Computed values

Compound, Space group, System, experimental value, Theory, Remark, Result
AlIrY, "Pnma, No. 62", -, -, DFT-r2SCAN, -, density 8.93 g/cm³; energy above competing phases -22 meV/atom; cohesive energy 5.96 eV/atom; states at Fermi level 0.55 per eV per atom
Ruddlesden-Popper TiSr2O4, "I4/mmm, No. 139", -, -, r2SCAN+rVV10, -, shear modulus 84 GPa; Young's modulus 212 GPa
Na2Rb, "P-3m1, No. 164", -, -, DFT (LDA), doubtful: it includes the strain energy of another functional's geometry, formation energy 0.05 eV per atom
breithauptite (NiSb), "P63/mmc, No. 194", -, volume 17.22 Å³/atom (diffraction), optB88-vdW, -, volume 17.8 Å³ per atom
OsNb2Zr, "P42/mmc, No. 131", -, -, DFT (LDA), -, density 11.37 g/cm³; states at Fermi level 0.90 per eV per atom
"beryllium-doped GaAs containing 25 mol% AlAs, with a dopant concentration of 10^18.6 cm⁻³, after growth in 10^−1 bar of hydrogen at 850 °C and anion share 0.65 followed by annealing at 400 °C", -, -, -, HSE (33% exact exchange) defect energies in mass action, -, log10 of the holes per cm³ 18.59; supersaturation -0.528 eV
rutile GeO2, -, biaxially strained by +1.2% in the (001) plane, "unstrained GeO2 (rutile, P42/mnm): band gap 4.68 eV", WC, -, theoretical band gap 1.35 eV
NaH2SeI, Pmma, -, -, r2SCAN+rVV10, -, formation energy -0.56 eV per atom
GaCsGeTe4, "I-4, No. 82", -, -, "a learned potential, harmonic, on a structure that the potential relaxed and DFT didn't", -, "lowest optical phonon at Γ (negative if imaginary) by a learned potential -15 cm⁻¹; highest phonon at Γ without the LO shift by a learned potential 258 cm⁻¹; lowest phonon among the waves that double the cell (negative if imaginary) by a learned potential -14 cm⁻¹; most imaginary phonon (negative, or 0 if there is none) by a learned potential -15 cm⁻¹; top of the phonon spectrum by a learned potential 263 cm⁻¹"
hexagonal diamond Si, "P63/mmc, No. 194", -, Si (phase not stated): smallest direct gap 3.4 eV (4 K), HSE06@PBE, -, theoretical smallest direct gap 1.686 eV
Ni2LiO4, "Imma, No. 74", -, -, r2SCAN+U, the magnetic order is undecided, largest atomic moment 1.40 μB; size of the spin polarisation at Fermi level 99 %; lead of parallel spins over the best other order 18 meV per magnetic atom
Al2RaGe2, "P4/nmm, No. 129", (101) facet, -, DFT-r2SCAN, -, work function 2.62 eV